Simulation summary

monoclinic yttrium dititanate (Y2Ti2O7) (No. 12)
functional: DFT-r2SCAN
vibrational entropy (50 K): 15 J/(mol K)
vibrational entropy (100 K): 56 J/(mol K)
vibrational entropy (200 K): 144 J/(mol K)
vibrational entropy (298 K): 219 J/(mol K)
vibrational entropy (600 K): 383 J/(mol K)
vibrational entropy (1000 K): 515 J/(mol K)
measured: Y2Ti2O7 (Fd-3m): standard entropy = 211 J/(mol K) (single crystal, 298.15 K, integrated heat capacity)

tetragonal Zr2FeIr2CoAl2 (No. 115)
functional: PBEsol+DMFT
electronic heat capacity coefficient γ: 19.016 mJ/(mol K²)

Hf3TiC2S2 (P-6m2)
functional: PBEsol+DMFT
electronic heat capacity coefficient γ: 3.672 mJ/(mol K²)

monoclinic Mn2Rh3Ir2 (No. 12)
functional: DFT-r2SCAN
energy above hull: 40 meV/atom
cohesive energy: 5.53 eV/atom
states at Fermi level: 0.84 per eV per atom
unenhanced Sommerfeld coefficient: 13.86 mJ/(mol K²)
density: 13.8 g/cm³
formation energy with spin-orbit coupling: -0.241 eV/atom

cubic In6Ge2IrO8 (No. 225)
functional: DFT-r2SCAN
energy above hull: 86 meV/atom
cohesive energy: 4.48 eV/atom
states at Fermi level: 0.13 per eV per atom
unenhanced Sommerfeld coefficient: 5.3 mJ/(mol K²)
density: 7.39 g/cm³
formation energy with spin-orbit coupling: -1.421 eV/atom

a-Si34N28H38 (at.%, ρ = 1.779 g/cm³)
functional: r²SCAN+rVV10
remark: a learned potential made the glass
vibrational entropy at 300 K: 1.26 k_B per atom
zero-point energy: 148 meV/atom

tetragonal Mg2PdIn2 (No. 139)
functional: DFT-r2SCAN
energy above hull: 58 meV/atom
cohesive energy: 2.80 eV/atom
states at Fermi level: 0.42 per eV per atom
unenhanced Sommerfeld coefficient: 4.90 mJ/(mol K²)
density: 6.19 g/cm³

YPd5Au2 (I4/mmm)
functional: DFT-r2SCAN
energy above hull: 17 meV/atom
cohesive energy: 4.43 eV/atom
states at Fermi level: 0.35 per eV per atom
unenhanced Sommerfeld coefficient: 6.56 mJ/(mol K²)
density: 12.61 g/cm³
formation energy with spin-orbit coupling: -0.494 eV/atom

CaBi2F12 (P-1)
functional: r²SCAN+rVV10
isochoric heat capacity (50 K): 93 J/(mol K)
isochoric heat capacity (100 K): 180 J/(mol K)
isochoric heat capacity (200 K): 272 J/(mol K)
isochoric heat capacity (298 K): 315 J/(mol K)
isochoric heat capacity (600 K): 357 J/(mol K)
isochoric heat capacity (1000 K): 368 J/(mol K)

tetragonal Mo2Al3 (No. 139), (001)-plane biaxial strain: +1.2%
functional: PBEsol+DMFT
electronic heat capacity coefficient γ: 6.405 mJ/(mol K²)

monoclinic ZrTaTe4 (No. 12)
functional: r²SCAN+rVV10
energy above hull: 40 meV/atom
cohesive energy: 4.76 eV/atom
states at Fermi level: 0.46 per eV per atom
unenhanced Sommerfeld coefficient: 6.48 mJ/(mol K²)
density: 7.49 g/cm³
formation energy with spin-orbit coupling: -0.699 eV/atom

monoclinic Ti2VSn2S10 (No. 12), two-dimensional structure, 1 monolayer
functional: PBEsol+DMFT
electronic heat capacity coefficient γ: 42.64 mJ/(mol K²)